First-principles data

crystal & space group & system & functional & remark & result & measured \\
\hline
Al1 P1 S1 Se3 & #1 & - & HISS+SOC & - & electron effective mass 0.66 m0 & - \\
Li2UP2 & P-3m1 & - & r2SCAN+rVV10 & the magnetic order is undecided & maximum atomic magnetic moment μ$_{max}$ 1.91 Bohr magnetons; magnetization 0.25 T; energy advantage of parallel spin alignment over the best alternative arrangement 0.0 meV per magnetic atom & - \\
double perovskite Sm$_{2}$MgIrO$_{6}$ & - & - & r2SCAN & - & average on-site harmonic force constant for samarium 193 N/m; average on-site harmonic force constant for magnesium 185 N/m; average on-site harmonic force constant for iridium 620 N/m; average on-site harmonic force constant for oxygen 190 N/m & - \\
CuPt-ordered Ga2AsP & R3m & at 600 K & r2SCAN & - & median free path of the heat carriers 150 nm; median heat-carrier speed 2.9 km s⁻¹; median relaxation time of heat-carrying phonons 49 ps & - \\
ZrPt2Se3Te3 & P3m1 & - & r2SCAN+D3(BJ) & - & lowest Γ-point phonon frequency excluding acoustic modes (imaginary reported as negative) 25.39 1/cm & - \\
SrCuAl & P4/nmm & - & r2SCAN & - & resistivity × MFP, worst axis 30.7 ×10⁻¹⁶ Ω m² & - \\
Pb3 S1 Sn1 Te3 & #160 & uniaxial [0001] strain of -2% & AM05 & - & atomic volume 31 Å³ per atom & - \\
Ba(Y$_{0.75}$La$_{0.25}$)$_{2}$PdO$_{5}$ & #127 & random-alloy phase & HSE06 & - & theoretical electronic band gap E$_{g}$ with SOC included 3.95 eV; theoretical direct band gap 4.19 eV; theoretical bowing constant of the band gap 0.19 eV & - \\
GdRh2Si2 & I4/mmm & - & r2SCAN & in its own antiferromagnetic order & net magnetization 0.0 Bohr magnetons per atom & - \\
Au2 Ca1 Si1 & #63 & - & r2SCAN & - & nearest-neighbour Au–Si distance 2.38 Å; nearest-neighbour Ca–Au distance 3.21 Å & - \\
DyMoO4Cl & C2/m & Mn on Mo's site & r2SCAN with HSE06 band edges & further charges may be stable & number of unpaired electrons per defect of charge +1 0.00; number of unpaired electrons per defect of charge 0 1; number of unpaired electrons per defect of charge -1 2; number of unpaired electrons per defect of charge -2 3 & - \\
ZnIn2Se4 & I-4 & - & r2SCAN and r2SCAN+rVV10 & - & high-frequency dielectric constant ε$_{∞}$ 6.87; phonon contribution to the static permittivity 3.29; refractive index n 2.62; n$_{max}$ − n$_{min}$ 0.009; reflectance in the transparent region below the gap 0.200; optical polarizability 29.6 Å³ per formula unit & ZnIn2Se4 (I-4): electronic permittivity = 6.84 (film, nanostructure, transmittance and reflectance) \\
Al2 Ni1 Sc6 & #189 & - & r2SCAN & - & C$_{11}$ 126 GPa; C$_{12}$ 54.9 GPa; C$_{13}$ 49.7 GPa; C$_{33}$ 112 GPa; C$_{44}$ 52.6 GPa & - \\
Mn2 S8 Ti3 & #12 & - & HSE06 & - & theoretical E$_{g}$ 0.7 eV & - \\
La6 O12 Tc1 & #148 & - & r2SCAN & - & distance to the convex hull 6 meV atom⁻¹; energy of cohesion 6.64 eV atom⁻¹; density 6.15 g/cm3 & - \\
Ti4CuAgAl6 & C2/m & - & rev-vdW-DF2 & - & theoretical E$_{g}$ 0.0 eV & - \\
HfNbWC2 & R3m & - & PBEsol+DMFT & - & largest persistent d-electron local moment in the paramagnet 0.000 Bohr magnetons; maximum equal-time d-shell moment 1.654 Bohr magnetons; QP mass enhancement 1.009 & - \\
L10 CrPt & - & - & r2SCAN & - & C$_{11}$ 385 GPa; C$_{12}$ 52.7 GPa; C$_{13}$ 140 GPa; C$_{33}$ 340 GPa; C$_{44}$ 161 GPa; C$_{66}$ 91.1 GPa & - \\
Ge3 In6 La7 Pt5 & #174 & - & r2SCAN & - & orbital-resolved DOS at E$_{F}$ for La 5d (eV⁻¹ per La atom) 0.64; orbital-resolved DOS at E$_{F}$ for La 4f (eV⁻¹ per La atom) 0.062; orbital-resolved DOS at E$_{F}$ for Pt 5d (eV⁻¹ per Pt atom) 0.12; orbital-resolved DOS at E$_{F}$ for In 5s (eV⁻¹ per In atom) 0.014; orbital-resolved DOS at E$_{F}$ for In 5p (eV⁻¹ per In atom) 0.41; orbital-resolved DOS at E$_{F}$ for Ge 4s (eV⁻¹ per Ge atom) 0.007 & - \\
Ge1 Hf6 Sb2 & #189 & - & r2SCAN & - & wavelength of the reflectance dip 390 nm; reflectance R(λ$_{dip}$) 32 % & - \\
ScPtP & P-6m2 & - & r2SCAN & - & N(E$_{F}$) with SOC 0.37 per eV per atom; cohesive energy with SOC 5.51 eV atom⁻¹ & - \\
Ba4MgS5 & R-3m & - & LDA & - & atomic volume 28 Å³ per atom & - \\
Ti4GeSi7 & I212121 & - & r2SCAN & - & atomic volume 14 Å³ per atom & - \\
a-Si$_{0.65}$Mg$_{0.35}$O$_{x}$N$_{y}$ (N/(N+O) = 0.17) & - & - & r2SCAN with HSE06's shift & a learned potential made the glass & theoretical Tauc gap 5.635 eV; refractive index at a wavelength of 633 nm 1.666 & - \\